{"formula": "Hg2Cd3S4Se", "sg": "No. 160", "case": "+3% biaxial strain parallel to (0001), zero out-of-plane strain", "xc": "r2SCAN", "remark": "without LO-TO splitting", "maximum zone-center phonon frequency (no LO-TO splitting) [cm^-1]": 270}
{"formula": "PbSi4C2Ge3", "sg": "Imm2", "xc": "r2SCAN", "remark": "without LO-TO splitting", "maximum zone-center phonon frequency (no LO-TO splitting) [cm^-1]": 852}
{"formula": "Ti3CuRh2", "sg": "No. 123", "xc": "PET-OMat-S (machine-learned potential)", "remark": "without LO-TO splitting", "maximum zone-center phonon frequency (no LO-TO splitting) [cm^-1]": 235}
{"formula": "In2Si2S3O3", "sg": "No. 1", "case": "[001] axis strained by +2%, remaining dimensions unchanged", "xc": "r2SCAN", "remark": "without LO-TO splitting", "maximum zone-center phonon frequency (no LO-TO splitting) [cm^-1]": 865}
{"formula": "LuAsO4", "sg": "No. 13", "case": "with the lattice vectors of LuVO4", "xc": "PBEsol", "remark": "without LO-TO splitting", "maximum zone-center phonon frequency (no LO-TO splitting) [cm^-1]": 795, "expt.": "unstrained LuAsO4 (I41/amd): highest zone-centre phonon = 905 cm⁻¹ (polarised Raman)"}
{"formula": "CaGaInS4", "sg": "No. 125", "xc": "r2SCAN", "remark": "without LO-TO splitting", "maximum zone-center phonon frequency (no LO-TO splitting) [cm^-1]": 387}
{"formula": "AlAgZn", "sg": "No. 187", "case": "with the lattice vectors of MgAgZn", "xc": "r2SCAN", "remark": "without LO-TO splitting", "maximum zone-center phonon frequency (no LO-TO splitting) [cm^-1]": 176}
{"formula": "BaZrO3", "sg": "No. 140", "case": "+3% biaxial strain parallel to (001), zero out-of-plane strain", "xc": "PBEsol", "remark": "without LO-TO splitting", "maximum zone-center phonon frequency (no LO-TO splitting) [cm^-1]": 738, "expt.": "unstrained BaZrO3 (cubic perovskite, Pm-3m): highest zone-centre phonon = 516 cm⁻¹ (single crystal, infrared reflectivity with Kramers-Kronig analysis)"}
{"formula": "Sc3InO", "sg": "No. 221", "xc": "r2SCAN", "remark": "without LO-TO splitting", "maximum zone-center phonon frequency (no LO-TO splitting) [cm^-1]": 451}
{"formula": "CsRb3K2As2", "sg": "No. 156", "case": "under uniaxial strain of +2% in the [0001] direction", "xc": "r2SCAN", "remark": "without LO-TO splitting", "maximum zone-center phonon frequency (no LO-TO splitting) [cm^-1]": 129}
{"formula": "Rh2O3(II)-type Ga2O3", "case": "under uniaxial strain of +2% in the [001] direction", "xc": "MACE-MPA-0 (machine-learned potential)", "remark": "without LO-TO splitting", "maximum zone-center phonon frequency (no LO-TO splitting) [cm^-1]": 660, "expt.": "unstrained Ga2O3 (β, C2/m): highest zone-centre phonon = 772 cm⁻¹ (298 K, Ag(10), highest Raman-active mode)"}
{"formula": "Cd3Al2P4", "sg": "No. 15", "xc": "PET-OMat-S (machine-learned potential)", "remark": "without LO-TO splitting", "maximum zone-center phonon frequency (no LO-TO splitting) [cm^-1]": 425}
{"formula": "Cu3ScS3", "sg": "No. 148", "xc": "HSE06", "remark": "without LO-TO splitting", "maximum zone-center phonon frequency (no LO-TO splitting) [cm^-1]": 332}
{"formula": "GdV6Sn6", "sg": "No. 191", "xc": "r2SCAN", "remark": "without LO-TO splitting", "maximum zone-center phonon frequency (no LO-TO splitting) [cm^-1]": 289}
{"formula": "CaMo3(BO3)4", "sg": "No. 5", "xc": "r²SCAN+U", "remark": "without LO-TO splitting", "maximum zone-center phonon frequency (no LO-TO splitting) [cm^-1]": 1361}
{"formula": "BaAl2Se4", "sg": "No. 66", "xc": "r²SCAN+rVV10", "remark": "without LO-TO splitting", "maximum zone-center phonon frequency (no LO-TO splitting) [cm^-1]": 437}
{"formula": "NiPt2Au9", "sg": "No. 12", "case": "(001)-plane biaxial strain: -1.5%", "xc": "PBEsol", "remark": "without LO-TO splitting", "maximum zone-center phonon frequency (no LO-TO splitting) [cm^-1]": 179}
{"formula": "TiPo3O8", "sg": "No. 206", "xc": "HSEsol", "remark": "without LO-TO splitting", "maximum zone-center phonon frequency (no LO-TO splitting) [cm^-1]": 799}
{"formula": "Li4NI", "sg": "No. 129", "xc": "PET-OMAD-S+D3(BJ) (machine-learned potential)", "remark": "without LO-TO splitting", "maximum zone-center phonon frequency (no LO-TO splitting) [cm^-1]": 727}
{"formula": "MgZr3N", "sg": "Pm-3m", "xc": "MACE-MPA-0 (machine-learned potential)", "remark": "without LO-TO splitting", "maximum zone-center phonon frequency (no LO-TO splitting) [cm^-1]": 405}
{"formula": "Ba2LaSbO6", "sg": "No. 12", "case": "with the lattice vectors of Ba2LaBiO6", "xc": "r²SCAN+D3(BJ)-ATM", "remark": "without LO-TO splitting", "maximum zone-center phonon frequency (no LO-TO splitting) [cm^-1]": 678}
{"formula": "RbZr2(AsO4)3", "sg": "R-3c", "xc": "r2SCAN", "remark": "without LO-TO splitting", "maximum zone-center phonon frequency (no LO-TO splitting) [cm^-1]": 1009}
{"formula": "Bi2Sb2S3Te3", "sg": "No. 166", "case": "shear strain of +4.5% between the [1-100] and [0001] directions", "xc": "rVV10", "remark": "without LO-TO splitting", "maximum zone-center phonon frequency (no LO-TO splitting) [cm^-1]": 230}
{"formula": "PtS", "sg": "No. 131", "case": "shear strain of +1.5% between the [110] and [001] directions", "xc": "PBEsol", "remark": "without LO-TO splitting", "maximum zone-center phonon frequency (no LO-TO splitting) [cm^-1]": 476}
{"formula": "Ga2GeSe", "sg": "I-42d", "xc": "MACE-MPA-0+D3(BJ) (machine-learned potential)", "remark": "without LO-TO splitting", "maximum zone-center phonon frequency (no LO-TO splitting) [cm^-1]": 259}
{"formula": "Ca2Au3Ga", "sg": "No. 25", "case": "with the lattice vectors of Ba2Au3Ga", "xc": "HSE06", "remark": "without LO-TO splitting", "maximum zone-center phonon frequency (no LO-TO splitting) [cm^-1]": 164}
{"formula": "TiRuSi", "sg": "No. 62", "xc": "r2SCAN", "remark": "without LO-TO splitting", "maximum zone-center phonon frequency (no LO-TO splitting) [cm^-1]": 439}
{"formula": "Zr4MoC4", "sg": "No. 87", "xc": "PET-OMat-S (machine-learned potential)", "remark": "without LO-TO splitting", "maximum zone-center phonon frequency (no LO-TO splitting) [cm^-1]": 664}
{"formula": "cubic antiperovskite Ca3GeO", "sg": "No. 221", "case": "under uniaxial strain of +0.75% in the [001] direction", "xc": "PET-OMat-S (machine-learned potential)", "remark": "without LO-TO splitting", "maximum zone-center phonon frequency (no LO-TO splitting) [cm^-1]": 327}
{"formula": "Bi2Ge2Te5", "sg": "No. 160", "xc": "r²SCAN+rVV10", "remark": "without LO-TO splitting", "maximum zone-center phonon frequency (no LO-TO splitting) [cm^-1]": 182}
{"formula": "Ir3Cu", "sg": "No. 139", "xc": "MACE-MPA-0 (machine-learned potential)", "remark": "without LO-TO splitting", "maximum zone-center phonon frequency (no LO-TO splitting) [cm^-1]": 180}
{"formula": "Ag3BiTe4", "sg": "I4/mmm", "case": "on the lattice of In3BiTe4", "xc": "r2SCAN", "remark": "without LO-TO splitting", "maximum zone-center phonon frequency (no LO-TO splitting) [cm^-1]": 83}